Zn2Ga6Al3 (R-3m)
functional: r²SCAN
R at λ = 450 nm: 90 %
R at λ = 550 nm: 90 %
R at λ = 633 nm: 91 %
R at λ = 650 nm: 91 %

PdRuF6 (R-3), +0.5% biaxial strain in the (0001) plane
functional: PBEsol
theoretical VBM–CBM gap: 0.00 eV

ordered Ga0.75Al0.25N (P-43m)
functional: r²SCAN
electron density-of-states effective mass: 0.23 mₑ
Nc at 300 K: 2.7e+18 per cm³
ΔE to next CB: 1.05 eV
valence-band hole effective mass: 1.1 mₑ
hole DOS effective mass: 4.4 mₑ
NV (300 K): 2.3e+20 per cm³

amorphous Si4O5N2, interstitial H, mean over sites
functional: HSE06
remark: this method missed its lab check in oxides; a learned potential made the glass; HSE06 spreads holes too much in silica; only 2 of 6 sites gave a value
ε_vert(-1→0) − E_VBM: 0.84 eV
-1 → 0 charge transition level below the conduction band bottom, atoms fixed in the relaxed structure of charge state -1: 4.80 eV

BaCuIn4 (Pmma)
functional: r²SCAN
enthalpy of formation: -0.32 eV atom⁻¹

LaY2Co2 (C2/c)
functional: r²SCAN
maximum integrated spin magnetization within an atomic sphere: 1.13 μB
mean spin splitting ⟨ΔEs⟩ of the filled bands (topmost 1 eV): 0.083 eV
average spin splitting within 1 eV above the conduction band minimum: 0.078 eV
max. current spin polarization P_max: 36 %
energy of the most stable non-altermagnetic spin configuration with respect to the most stable altermagnetic one: 1.4 meV per magnetic atom

BiSb3Se4Te2 (Cm), nanosheet, 1 layer
functional: PET-MAD-S 1.6+D3(BJ) (machine-learned potential)
cleavage energy Ecl: 0.34 J m-2

C4H12Co2N2O8P2 (P-1)
functional: r²SCAN+U+rVV10
atomic volume: 8.7 Å3/atom
measured: volume = 9.06 Å³/atom (293 K, diffraction)

Si substituting for Ga at the Pt(311)/GaN(10-10) interface, 2.02×10¹⁴ per cm²
functional: r²SCAN
remark: a lone dopant may differ; an idealized interface; this method failed its lab check on Si and Ge
energy at the Ga site in bulk GaN relative to the main interface site: 1.84 eV
relative energy (Ga-site substitution in the 6th GaN atomic layer vs. main interfacial site): 1.24 eV
energy to move the dopant from the main interface site to the Ga site in the third atomic layer of GaN: 0.43 eV
E_rel (Ga site, GaN atomic layer 2, main interface site = 0): 0.00 eV
energy with respect to the main interfacial site when replacing gallium in the first atomic layer of GaN: 0.41 eV

FrMo2O6 (Fd-3m)
functional: r²SCAN+U
magnitude of the Mo spin magnetic moment with spin-orbit coupling: 0.32 μB
total spin magnetization with SOC: 0.99 μB per formula unit

CaPdSi (Pnma)
functional: r²SCAN
atomic volume: 18.9 Å3/atom

Ba5CrN5 (C2/m)
functional: r²SCAN+rVV10
shear modulus G: 18.0 GPa
Young modulus: 46.6 GPa
negative ratio of transverse to axial strain: 0.29
calculated density: 5.00 g/cm^3
B: 35.7 GPa
Ranganathan–Ostoja-Starzewski anisotropy index: 1.9

Ge3As2P (C2/m)
functional: HSE06
theoretical smallest valence-to-conduction band separation at the same k-point: 1.16 eV
theoretical band gap including spin-orbit coupling: 1.15 eV

W2MoSe4S2 (P3m1)
functional: r²SCAN with spin–orbit coupling
remark: The undoped crystal's own electrons and holes change the coefficient by 10 μV/K or more up to 10¹⁸ per cm³ at 600 K and up to 10¹⁹ at 900 K, and the second set's often at heavier doping and lower temperature too. Those values, of which some even have their sign reversed, hang on the gap, and on giving electrons and holes the same relaxation time. r2SCAN usually makes a gap too narrow. HSE06 gives these bands a gap of 0.84 eV
undoped thermopower S at 600 K with relaxation time inversely proportional to the DOS: -207 uV/K
undoped thermopower S at 900 K with relaxation time inversely proportional to the DOS: -212 uV/K

Chevrel phase CdMo6S8
functional: r²SCAN
zz component of the Cd electric-field-gradient tensor in its principal axis system: -22.5 ×10²¹ V/m²
η of the EFG at Cd: 0.00
zz component of the Mo electric-field-gradient tensor in its principal axis system: 2.21 ×10²¹ V/m²
η of the EFG at Mo: 0.33
magnitude of e²qQ/h at the Mo site: 1.17 MHz
highest nuclear quadrupole resonance frequency of molybdenum: 0.345 MHz

a-GeO2, O vacancy defect, mean over sites
functional: HSE06
remark: this method failed its lab check; a learned potential made the glass
(2+/0) defect level above the top of the valence band: 2.59 eV
(2+/0) defect level below the bottom of the conduction band: 2.64 eV
(0/2−) defect level above the top of the valence band: 5.08 eV
(0/2−) defect level below the bottom of the conduction band: 0.15 eV

MgZn2Al2O6 (R3m)
functional: HSE06
theoretical VBM–CBM gap: 4.06 eV

TbB3O6 (Pbcn), at 300 K
functional: r²SCAN
v_median of heat carriers along the axis of largest κ: 2.8 km s⁻¹
median lifetime of heat-carrying phonons along the direction of highest thermal conductivity: 4.2 ps

Ta2CrRu (Fm-3m)
functional: rSCAN
density of states N(E) averaged over approximately EF ± 0.2 eV: 0.257 states/eV per atom
mean Fermi velocity ⟨vF⟩: 4.921 10⁵ m/s

Yb on GaP(001)
functional: r²SCAN with HSE06 band edges
remark: this method failed a lab check: a barrier's change between two contacts on one III–V crystal; this method failed a lab check: a barrier's change between two nitrides or other such compounds on Si or Ge
Schottky barrier height for electrons: 0.647 eV
Schottky barrier height for holes: 1.59 eV

CsK2Ho(PO4)2 (P-3m1), O self-interstitial
functional: r²SCAN with HSE06 band edges
unpaired-electron count n_unp at a net charge of +1: 1
unpaired-electron count n_unp at a net charge of 0: 0.00
unpaired-electron count n_unp at a net charge of -1: 1
unpaired-electron count n_unp at a net charge of -2: 0.00

B5NAs4 (Imm2)
functional: HSE06
electron effective mass: 0.34 mₑ

VPd5Au4 (P4/mmm)
functional: r²SCAN
ρλ product along the least favorable axis: 31.9 ×10⁻¹⁶ Ω m²

CoFeC2N6H12S4 (P1)
functional: r²SCAN+rVV10
incompressibility: 20 GPa

AlGaAs2(112) (P-4m2) [zincblende (110)]/Si(110) (Fd-3m) heterointerface, coincidence cell 3
functional: r²SCAN+rVV10 with HSE06 band edges
remark: not checked against measurements
Ev(AlGaAs2) - Ev(Si): -0.15 eV
Ec(AlGaAs2) - Ec(Si): 0.49 eV

Pd5Cd3 (Cmmm)
functional: r²SCAN
net spin moment: 0.00 Bohr magnetons per atom

Cu2InGaTe4 (I-4)
functional: HSE06
theoretical smallest valence-to-conduction band separation at the same k-point: 1.16 eV
measured: Cu2InGaTe4 (alloy, I-42d): band gap = 1.27 eV (film, optical absorption)

CaHfRuO6 (P-31c)
functional: r²SCAN
zz component of the O electric-field-gradient tensor in its principal axis system: 4.72 ×10²¹ V/m²
η of the EFG at O: 0.55
magnitude of e²qQ/h at the O site: 2.92 MHz
highest nuclear quadrupole resonance frequency of oxygen: 0.833 MHz

Ba3Sn5 (Cmcm), +3% biaxial strain in the (001) plane
functional: PBEsol+D3
atomic volume: 34.6 Å3/atom
measured: unstrained Ba3Sn5 (Cmcm): volume = 34.51 Å³/atom (diffraction)

ScMg5Pd4 (P4/mmm)
functional: r²SCAN
enthalpy of formation: -0.57 eV atom⁻¹

La4CSb2 (I4/mmm)
functional: r²SCAN+rVV10
zz component of the C electric-field-gradient tensor in its principal axis system: 0.72 ×10²¹ V/m²
η of the EFG at C: 0.00
zz component of the Sb electric-field-gradient tensor in its principal axis system: -8.82 ×10²¹ V/m²
η of the EFG at Sb: 0.00
magnitude of e²qQ/h at the Sb site: 116 MHz
highest nuclear quadrupole resonance frequency of antimony: 34.8 MHz

MgIn2HfO6 (R3)
functional: r²SCAN
E above hull: 59 meV atom⁻¹
cohesive energy: 5.59 eV atom⁻¹
calculated density: 7.26 g/cm^3
formation energy with SOC: -2.599 eV atom⁻¹